DFT results

Compound	Symmetry	System	measured	Functional	Remark	Result
barium thiocyanate (Ba(SCN)<sub>2</sub>)	No. 108	-	-	r2SCAN meta-GGA	-	density 2.68 g/cm³; cohesive energy 5.20 eV/atom
CaAuBi	F-43m	-	-	PET-OMAD-S (machine-learned potential)	without LO-TO splitting	highest zone-center phonon 182 cm-1
Cu2PdCl4	P-1	-	-	HSEsol	-	volume 20 Å³/atom
AgSiP	No. 160	-	-	r2SCAN+rVV10	-	volume 20 Å³/atom
beta-elemental tin	-	+1.5% biaxial strain in the (001) plane	-	DFT (PBEsol)	-	density of states within about 0.2 eV of the Fermi level 0.481 states/eV per atom; mean Fermi velocity 12.78 10⁵ m/s; Drude plasma energy (mean over directions) 9.147 eV; Drude plasma energy (in the basal plane) 9.417 eV; Drude plasma energy (along c) 8.583 eV; resistivity times mean free path, ρλ (mean over directions) 8.155 10⁻¹⁶ Ω m²
cesium beryllium borate fluoride (CsBe<sub>2</sub>(BO<sub>3</sub>)F<sub>2</sub>)	No. 155	-	-	r2SCAN meta-GGA	-	density 3.36 g/cm³; energy above competing phases -27 meV/atom; cohesive energy 5.79 eV/atom
ScInN2	R-3m	-	-	DFT (PBEsol)	-	electron effective mass 0.69 m_e
wurtzite zinc monosulfide	No. 186	at 7.5 GPa	ZnS (P63mc) at ambient pressure: electron mass = 0.28 m_e (experimental value quoted from Madelung's 1992 compilation)	DFT (PBEsol)	-	electron effective mass 0.19 m_e
AlVO4	Pnnm	-	-	r2SCAN meta-GGA	-	density 2.19 g/cm³; cohesive energy 6.09 eV/atom
GeReF<sub>8</sub>	No. 38	-	-	r2SCAN+rVV10	-	formation energy -2.3 eV/atom
MgB<sub>2</sub>O<sub>7</sub>H<sub>6</sub>	No. 86	-	MgB2O7H6 (P42): volume = 7.42 Å³/atom (diffraction)	r2SCAN+rVV10	-	volume 7 Å³/atom
scandium cobalt antimonide (Sc<sub>2</sub>CoSb<sub>2</sub>)	No. 224	-	-	r2SCAN meta-GGA	-	density 5.90 g/cm³; energy above competing phases 169 meV/atom; cohesive energy 4.30 eV/atom; states at Fermi level 0.57 per eV per atom
copper(II) aluminate (CuAl<sub>2</sub>O<sub>4</sub>)	No. 2	-	CuAl2O4 (Fd-3m): density = 4532 kg/m³, or 4.532 g/cm³ (293 K)	r2SCAN meta-GGA	-	density 4.46 g/cm³; energy above competing phases 126 meV/atom; cohesive energy 5.66 eV/atom
strontium osmium oxide (SrOsO<sub>3</sub>)	No. 62	-	-	r2SCAN meta-GGA	-	magnetic moment 0.4 μB/atom
ordered Zn<sub>0.5</sub>Hg<sub>0.5</sub>Br<sub>2</sub>	-	free-standing 2D crystal, +2.4% biaxial strain in its plane	-	PBE+D4	-	calculated band gap 2.0 eV
Be<sub>3</sub>Ba<sub>2</sub>B<sub>2</sub>O<sub>8</sub>	No. 155	-	-	r2SCAN meta-GGA	-	hole self-trapping energy 0.61 eV; depth of the self-trapped hole's level 1.76 eV
chalcopyrite magnesium silicon nitride	-	-	MgSiN2 (wurtzite-type superstructure, orthorhombic, Pna21): band gap = 5.6 eV (powder, X-ray absorption and emission spectroscopy)	DD-r2SCANH	-	calculated band gap 5.8 eV
2H-carborundum	No. 186	at 6 GPa	SiC (P63mc) at ambient pressure: volume = 10.34 Å³/atom (diffraction)	DFT (PBEsol)	-	volume 10 Å³/atom
LaIrO3	Pnma	-	-	r2SCAN meta-GGA	-	magnetic moment 0.0 μB/atom
InAlP2	P-4m2	+2.4% biaxial strain in the (100) plane	-	GFN1-xTB (tight binding)	-	volume 24 Å³/atom
cesium lithium niobium selenide (CsLi<sub>2</sub>NbSe<sub>4</sub>)	No. 111	-	-	HSE06 hybrid DFT	-	volume 39 Å³/atom
CsSbF6	R-3	-	-	r2SCAN meta-GGA	-	hole self-trapping energy 1.60 eV; depth of the self-trapped hole's level 4.26 eV
Hg7Si16O32Cl14	P-1	-	-	r2SCAN+rVV10	-	formation energy -2.3 eV/atom
silver telluride (AgTe<sub>2</sub>)	No. 164	-	-	r2SCAN+rVV10, from the Fermi surface	-	mean plasma frequency 6.94 eV